DFT results

lead metastannate [C2/m], at 6 GPa by OFR2 → calculated band-gap energy 2.06 eV [measured: PbSnO3 (Fd-3m) at ambient pressure: band gap = 2.8 eV (powder, UV-vis diffuse reflectance)]
Al₂S₅SeZn₃ [R3], -1.5% biaxial strain in the (0001) plane by r2SCAN+D3(BJ) → calculated direct band gap 3.072 eV